r²SCAN predicts that MgBa₂O₂Cl₂ (I4/mmm) has an electron density of states mass of 0.53 m_e, an effective density of conduction states at 300 K of 9.7e+18 per cm³, a distance to the next conduction band of 0.66 eV, a hole mass of 2.5 m_e, a hole density of states mass of 4.1 m_e and an effective density of valence states at 300 K of 2.1e+20 per cm³.

r2SCAN+rVV10 predicts that Tl₅NpS₅ (thallium neptunium sulfide) (P1̄) has an electron density of states mass of 2.8 m_e, an effective density of conduction states at 300 K of 1.2e+20 per cm³, a distance to the next conduction band of its spin of 0.17 eV, a hole mass of 1.4 m_e, a hole density of states mass of 2.7 m_e and an effective density of valence states at 300 K of 1.1e+20 per cm³.

r2SCAN+U+rVV10 predicts that K2MnBr5 (I4mm) has an electron density of states mass of 2.4 m_e, an effective density of conduction states at 300 K of 9.1e+19 per cm³, a distance to the next conduction band of its spin of 3.99 eV, a distance to the conduction bottom of the other spin of 2.72 eV, a hole mass of 1.2 m_e and a hole density of states mass of 2.8 m_e.

r²SCAN predicts that Mg₂ZnAs₂ (magnesium zinc arsenide) (Ibam) has an electron density of states mass of 0.36 m_e, an effective density of conduction states at 300 K of 5.5e+18 per cm³, a distance to the next conduction band of 0.83 eV, a hole mass of 0.32 m_e, a hole density of states mass of 1.5 m_e and an effective density of valence states at 300 K of 4.8e+19 per cm³.

r²SCAN gives CaAl2B28 (P1) an electron density of states mass of 1.2 m_e, an effective density of conduction states at 300 K of 3.5e+19 per cm³, a distance to the next conduction band of 0.81 eV, a hole mass of 1.2 m_e, a hole density of states mass of 2.1 m_e and an effective density of valence states at 300 K of 7.7e+19 per cm³.

r²SCAN predicts that ScSeS (P1̄) has an electron density of states mass of 2.4 m_e, an effective density of conduction states at 300 K of 9.4e+19 per cm³, a distance to the next conduction band of 0.48 eV, a hole mass of 0.44 m_e, a hole density of states mass of 1.2 m_e and an effective density of valence states at 300 K of 3.4e+19 per cm³.

r2SCAN+U gives Li2FeV(PO4)2F2 (P-1) an electron density of states mass of 19 m_e, an effective density of conduction states at 300 K of 2.1e+21 per cm³, a distance to the next conduction band of its spin of 0.00 eV, a hole mass of 21 m_e, a hole density of states mass of 14 m_e and an effective density of valence states at 300 K of 1.4e+21 per cm³.

r²SCAN predicts that FrTlF₂ (francium thallium fluoride) (C2/m) has an electron density of states mass of 1.1 m_e, an effective density of conduction states at 300 K of 2.8e+19 per cm³, a distance to the next conduction band of 0.34 eV, a hole mass of 2.0 m_e, a hole density of states mass of 3.8 m_e and an effective density of valence states at 300 K of 1.9e+20 per cm³.

r2SCAN+U+rVV10 gives RbFeRuCl6 (C2) an electron density of states mass of 5.1 m_e, an effective density of conduction states at 300 K of 2.9e+20 per cm³, a distance to the next conduction band of its spin of 1.52 eV, a distance to the conduction bottom of the other spin of 1.38 eV, a hole mass of 9.9 m_e and a hole density of states mass of 7.9 m_e.

r2SCAN+rVV10 predicts that BS (P-3m1) has an electron density of states mass of 2.5 m_e, an effective density of conduction states at 300 K of 1e+20 per cm³, a distance to the next conduction band of 0.45 eV, a hole mass of 0.62 m_e, a hole density of states mass of 1.0 m_e and an effective density of valence states at 300 K of 2.6e+19 per cm³. In the lab, BS (R-3m) shows a hole mass of 0.93 m_e (in the basal plane, 295 K, micro-ARPES).

r2SCAN+rVV10 gives NpTl₂GeS₄ (P2/m) an electron density of states mass of 6.5 m_e, an effective density of conduction states at 300 K of 4.2e+20 per cm³, a distance to the next conduction band of its spin of 0.03 eV, a hole mass of 0.52 m_e, a hole density of states mass of 0.57 m_e and an effective density of valence states at 300 K of 1.1e+19 per cm³.

r²SCAN predicts that Ba2TaN3 (Cmcm) has an electron density of states mass of 0.69 m_e, an effective density of conduction states at 300 K of 1.5e+19 per cm³, a distance to the next conduction band of 0.26 eV, a hole mass of 3.9 m_e, a hole density of states mass of 7.9 m_e and an effective density of valence states at 300 K of 5.6e+20 per cm³.